DFT results

At the r2SCAN level, cubic CoGaGe (F-43m, #216) shows a formation energy from the elements of -0.1 eV atom⁻¹.
According to r²SCAN+rVV10, C20H24CuN18O8 (P-1) has an energy above the ground-state hull of 383 meV atom⁻¹, a cohesive energy of 4.63 eV atom⁻¹ and a density of 1.73 g/cm^3.
According to r²SCAN with spin–orbit coupling, free holes in cubic perovskite CdCl3Cs has a thermoelectric power at 300 K and a carrier density of 1e+18 cm⁻³ of 656 μV K⁻¹, a thermoelectric power at 300 K and a carrier density of 1e+19 cm⁻³ of 458 μV K⁻¹, a thermoelectric power at 300 K and a carrier density of 1e+20 cm⁻³ of 260 μV K⁻¹ and a thermoelectric power at 300 K and a carrier density of 1e+21 cm⁻³ of 73 μV K⁻¹.
At the r2SCAN level, Zr3TaSi2 (Fmm2) shows a G of 110 GPa and a Young's modulus E of 266 GPa.
At the r2SCAN level, a cubic OsV(100) slab (Pm-3m, #221) (Os termination above V) shows a work function Φ of 4.4 eV.
At the r²SCAN with spin–orbit coupling level, free holes in monoclinic FeS6Ta2 (Cm, #8) (remark: The undoped crystal's own electrons and holes change the coefficient by 10 μV/K or more up to 10¹⁸ per cm³ at 900 K, and the second set's often at heavier doping and lower temperature too. Those values hang on the gap, and on giving electrons and holes the same relaxation time. r2SCAN usually makes a gap too narrow) shows a maximum S²σ/τ at 300 K of 8.9 ×10¹⁰ W/(m K² s), a maximum S²σ/τ at 600 K of 19 ×10¹⁰ W/(m K² s) and a maximum S²σ/τ at 900 K of 29 ×10¹⁰ W/(m K² s).
At the r²SCAN with spin–orbit coupling level, monoclinic Cs2KPaSe4 (P2/m, #10) shows a r²SCAN bandgap including SOC of 1.12 eV.
At the r²SCAN+U level, trigonal Ba3MgO9U2 (P-3m1, #164) (remark: One compound that might be among its lowest competing phases, Ba17U11O42 (from the Materials Project, space group P-1, with 70 atoms in its primitive cell), went uncalculated, so the energy above the hull may be too low) shows an energy above the ground-state hull of 0.0 meV atom⁻¹.
At the HSE06 level, hexagonal GaMnO3 (P6_3/mmc, #194) (on the lattice of NiGaO3) (remark: doubtful: the run may have ended in a false, metastable or unconverged electronic or spin state) shows a D(E) averaged from about 0.2 eV below to about 0.2 eV above E_F of 0.142 states/eV per atom and a spin polarisation in the vicinity of the Fermi level of 100 %.
According to r2SCAN, orthorhombic AlNb2Ru3 (Cmmm, #65) has a plasma frequency ω_p of 3.67 eV, a √⟨v_F²⟩ of 3.92 ×10⁵ m/s, a λ × ρ_0 of 15.6 ×10⁻¹⁶ Ω m², a minimum plasma frequency of 1.87 eV, a largest principal plasma frequency of 4.60 eV and a resistivity scaling figure of merit ρλ for the best axis of 10.4 ×10⁻¹⁶ Ω m².
According to r²SCAN+rVV10, tetragonal AuBi4Pd (I4/mcm, #140) has a real part of the relative permittivity at 633 nm of -7.7 and an imaginary dielectric function ε_2(633 nm) of 31.
At the LDA level, rhombohedral BaNiO8S2 (R-3, #148) shows a calculated energy gap of 1.3 eV.
According to r2SCAN, cubic FeMnTaTi (F-43m, #216) has a Ti-3d N(E_F) per eV per Ti atom of 0.20, a Ta-5d N(E_F) per eV per Ta atom of 0.14, a Mn-3d N(E_F) per eV per Mn atom of 0.21 and a Fe-3d N(E_F) per eV per Fe atom of 0.13.
At the r2SCAN level, orthorhombic HfSiTi2 (Cmcm, #63) shows an absorption cross section per unit volume of a small sphere in water from 400 to 700 nm of 16 μm²/μm³ and an absorption cross section per unit volume of a small sphere in water from 700 to 1350 nm of 4.4 μm²/μm³.
At the r2SCAN level, orthorhombic CoNb2Si2 (Immm, #71) shows a real part of the relative permittivity at 633 nm of 4.9 and an imaginary dielectric function ε_2(633 nm) of 23.
According to r²SCAN with spin–orbit coupling, electrons in InSnSbSe (R3m) (remark: The undoped crystal's own electrons and holes change the coefficient by 10 μV/K or more up to 10²⁰ per cm³ at 300 K, up to 10²⁰ at 600 K and up to 10²⁰ at 900 K, and the second set's often at heavier doping and lower temperature too. Those values, of which some even have their sign reversed, hang on the overlap, and on giving electrons and holes the same relaxation time. r2SCAN can close a real gap. HSE06 gives these bands no gap) has a maximum S²σ/τ at 300 K of 1.7 ×10¹⁰ W/(m K² s), a maximum S²σ/τ at 600 K of 5.6 ×10¹⁰ W/(m K² s) and a maximum S²σ/τ at 900 K of 16 ×10¹⁰ W/(m K² s).